Calculated properties

With r2SCAN+rVV10, we obtain for HfNBr in Pmmn a S_vib(50 K) of 12.3 J/(mol K), a S_vib(100 K) of 32.4 J/(mol K), a S_vib(200 K) of 64.2 J/(mol K), a S_vib(298 K) of 87.0 J/(mol K), a S_vib(600 K) of 133.8 J/(mol K) and a S_vib(1000 K) of 170.7 J/(mol K).
With r2SCAN, we obtain for orthorhombic P1 Sc3 in Pnma, orthorhombic a S_vib(50 K) of 6.4 J/(mol K), a S_vib(100 K) of 29.6 J/(mol K), a S_vib(200 K) of 77.6 J/(mol K), a S_vib(298 K) of 112.4 J/(mol K), a S_vib(600 K) of 179.2 J/(mol K) and a S_vib(1000 K) of 229.6 J/(mol K).
Calculations on C54 TiGe2 in Fddd with r2SCAN yield a S_vib(50 K) of 5.7 J/(mol K), a S_vib(100 K) of 26.1 J/(mol K), a S_vib(200 K) of 63.9 J/(mol K), a S_vib(298 K) of 90.9 J/(mol K), a S_vib(600 K) of 141.0 J/(mol K) and a S_vib(1000 K) of 178.8 J/(mol K).
With r2SCAN, we obtain for orthorhombic Cu2 Se3 Si1 in Cmc21, orthorhombic a S_vib(50 K) of 27.0 J/(mol K), a S_vib(100 K) of 76.8 J/(mol K), a S_vib(200 K) of 154.2 J/(mol K), a S_vib(298 K) of 207.6 J/(mol K), a S_vib(600 K) of 307.8 J/(mol K) and a S_vib(1000 K) of 383.4 J/(mol K).
With r2SCAN, we obtain for orthorhombic Ba1 K4 O9 Si3 in Ama2, orthorhombic a S_vib(50 K) of 44 J/(mol K), a S_vib(100 K) of 136 J/(mol K), a S_vib(200 K) of 291 J/(mol K), a S_vib(298 K) of 408 J/(mol K), a S_vib(600 K) of 654 J/(mol K) and a S_vib(1000 K) of 857 J/(mol K).
With r2SCAN+rVV10, we obtain for cubic Ag3 Hf1 Na1 Se4 in P-43m, cubic a S_vib(50 K) of 81.9 J/(mol K), a S_vib(100 K) of 176.4 J/(mol K), a S_vib(200 K) of 308.7 J/(mol K), a S_vib(298 K) of 394.2 J/(mol K), a S_vib(600 K) of 548.1 J/(mol K) and a S_vib(1000 K) of 661.5 J/(mol K).
Calculations on CaIn2SnTe4 in P2/m with r2SCAN+rVV10 yield a S_vib(50 K) of 82.4 J/(mol K), a S_vib(100 K) of 186.4 J/(mol K), a S_vib(200 K) of 314.4 J/(mol K), a S_vib(298 K) of 392.0 J/(mol K), a S_vib(600 K) of 529.6 J/(mol K) and a S_vib(1000 K) of 631.2 J/(mol K).
With r2SCAN, we obtain for trigonal Fe1 H8 Mg2 Sr1 in P-3m1, trigonal a S_vib(50 K) of 8 J/(mol K), a S_vib(100 K) of 34 J/(mol K), a S_vib(200 K) of 86 J/(mol K), a S_vib(298 K) of 134 J/(mol K), a S_vib(600 K) of 258 J/(mol K) and a S_vib(1000 K) of 380 J/(mol K).
Calculations on tetragonal ordered ZnTe0.5Se0.5 in I-42d, tetragonal with r2SCAN+rVV10 yield a S_vib(50 K) of 11.2 J/(mol K), a S_vib(100 K) of 29.6 J/(mol K), a S_vib(200 K) of 58.0 J/(mol K), a S_vib(298 K) of 76.6 J/(mol K), a S_vib(600 K) of 110.6 J/(mol K) and a S_vib(1000 K) of 135.8 J/(mol K).
With r2SCAN, we obtain for tetragonal Hf2 Pd4 Sb4 Zr1 in I-42m, tetragonal a S_vib(50 K) of 44 J/(mol K), a S_vib(100 K) of 145 J/(mol K), a S_vib(200 K) of 302 J/(mol K), a S_vib(298 K) of 405 J/(mol K), a S_vib(600 K) of 593 J/(mol K) and a S_vib(1000 K) of 732 J/(mol K).
With r2SCAN+rVV10, we obtain for Al2Se3 in P3m1 a S_vib(50 K) of 15.5 J/(mol K), a S_vib(100 K) of 49.5 J/(mol K), a S_vib(200 K) of 109.5 J/(mol K), a S_vib(298 K) of 152.5 J/(mol K), a S_vib(600 K) of 235.0 J/(mol K) and a S_vib(1000 K) of 298.0 J/(mol K). As measured, Al2Se3 (hexagonal) has a standard entropy of 154.8 J/(mol K) (298 K).
Calculations on tetragonal Bi2 Cl1 Nd1 O4 in P4/mmm, tetragonal with r2SCAN yield a S_vib(50 K) of 25.6 J/(mol K), a S_vib(100 K) of 75.2 J/(mol K), a S_vib(200 K) of 160.0 J/(mol K), a S_vib(298 K) of 224.0 J/(mol K), a S_vib(600 K) of 352.0 J/(mol K) and a S_vib(1000 K) of 451.2 J/(mol K).
Calculations on trigonal Bi1 Sb2 Te3 in P-3m1, trigonal with r2SCAN+rVV10 yield a S_vib(50 K) of 61.2 J/(mol K), a S_vib(100 K) of 139.2 J/(mol K), a S_vib(200 K) of 234.6 J/(mol K), a S_vib(298 K) of 292.8 J/(mol K), a S_vib(600 K) of 396.6 J/(mol K) and a S_vib(1000 K) of 472.8 J/(mol K).
Calculations on (UO2)2(C2O4)(OH)2·2H2O in P-1 with r2SCAN+rVV10 yield a S_vib(50 K) of 40 J/(mol K), a S_vib(100 K) of 112 J/(mol K), a S_vib(200 K) of 251 J/(mol K), a S_vib(298 K) of 363 J/(mol K), a S_vib(600 K) of 623 J/(mol K) and a S_vib(1000 K) of 851 J/(mol K).
Calculations on gamma-copper divanadate (Cu2V2O7) with r2SCAN yield a S_vib(50 K) of 16 J/(mol K), a S_vib(100 K) of 58 J/(mol K), a S_vib(200 K) of 146 J/(mol K), a S_vib(298 K) of 220 J/(mol K), a S_vib(600 K) of 380 J/(mol K) and a S_vib(1000 K) of 512 J/(mol K).
Calculations on demicheleite-(Cl) (bismuth thiochloride) (BiSCl) with r2SCAN+rVV10 yield a S_vib(50 K) of 20.1 J/(mol K), a S_vib(100 K) of 47.4 J/(mol K), a S_vib(200 K) of 88.2 J/(mol K), a S_vib(298 K) of 115.8 J/(mol K), a S_vib(600 K) of 166.5 J/(mol K) and a S_vib(1000 K) of 204.3 J/(mol K). When BiSCl (Pnma) is measured, the standard entropy is 126.8 J/(mol K) (298 K, from decomposition pressure functions).
Calculations on Fe5Al8 in I-43m with r2SCAN yield a S_vib(50 K) of 17 J/(mol K), a S_vib(100 K) of 75 J/(mol K), a S_vib(200 K) of 211 J/(mol K), a S_vib(298 K) of 316 J/(mol K), a S_vib(600 K) of 526 J/(mol K) and a S_vib(1000 K) of 689 J/(mol K).
Calculations on hexagonal Ba1 N7 Si4 Y1 in P63mc, hexagonal with r2SCAN yield a S_vib(50 K) of 8 J/(mol K), a S_vib(100 K) of 36 J/(mol K), a S_vib(200 K) of 109 J/(mol K), a S_vib(298 K) of 179 J/(mol K), a S_vib(600 K) of 351 J/(mol K) and a S_vib(1000 K) of 502 J/(mol K).
Calculations on YB in Cmcm with r2SCAN+rVV10 yield a S_vib(50 K) of 3.6 J/(mol K), a S_vib(100 K) of 13.2 J/(mol K), a S_vib(200 K) of 31.2 J/(mol K), a S_vib(298 K) of 45.6 J/(mol K), a S_vib(600 K) of 75.6 J/(mol K) and a S_vib(1000 K) of 100.0 J/(mol K).
Calculations on tetragonal Al1 Ni2 Sb1 Ti2 in I-42d, tetragonal with r2SCAN yield a S_vib(50 K) of 7.2 J/(mol K), a S_vib(100 K) of 36.6 J/(mol K), a S_vib(200 K) of 103.8 J/(mol K), a S_vib(298 K) of 154.8 J/(mol K), a S_vib(600 K) of 253.8 J/(mol K) and a S_vib(1000 K) of 328.8 J/(mol K).
With r2SCAN, we obtain for NaLi2AsO4 in Pmn21 a S_vib(50 K) of 8.0 J/(mol K), a S_vib(100 K) of 32.0 J/(mol K), a S_vib(200 K) of 89.6 J/(mol K), a S_vib(298 K) of 140.8 J/(mol K), a S_vib(600 K) of 256.8 J/(mol K) and a S_vib(1000 K) of 352.8 J/(mol K).
With r2SCAN+rVV10, we obtain for orthorhombic dilanthanum triselenide (La2Se3) in Pnma, orthorhombic a S_vib(50 K) of 25.5 J/(mol K), a S_vib(100 K) of 78.0 J/(mol K), a S_vib(200 K) of 153.0 J/(mol K), a S_vib(298 K) of 200.0 J/(mol K), a S_vib(600 K) of 286.0 J/(mol K) and a S_vib(1000 K) of 349.5 J/(mol K). Experiment gives La2Se3 (I-43d) a standard entropy of 202.2 J/(mol K) (298.15 K, low-temperature calorimetry).
Calculations on rhombohedral Al1 O6 Sc1 Zn3 in R3m, rhombohedral with r2SCAN yield a S_vib(50 K) of 10 J/(mol K), a S_vib(100 K) of 44 J/(mol K), a S_vib(200 K) of 123 J/(mol K), a S_vib(298 K) of 197 J/(mol K), a S_vib(600 K) of 361 J/(mol K) and a S_vib(1000 K) of 494 J/(mol K).
Calculations on hexagonal aluminium selenite (Al2(SeO3)3) in P63/m, hexagonal with r2SCAN yield a S_vib(50 K) of 15 J/(mol K), a S_vib(100 K) of 57 J/(mol K), a S_vib(200 K) of 155 J/(mol K), a S_vib(298 K) of 244 J/(mol K), a S_vib(600 K) of 442 J/(mol K) and a S_vib(1000 K) of 609 J/(mol K).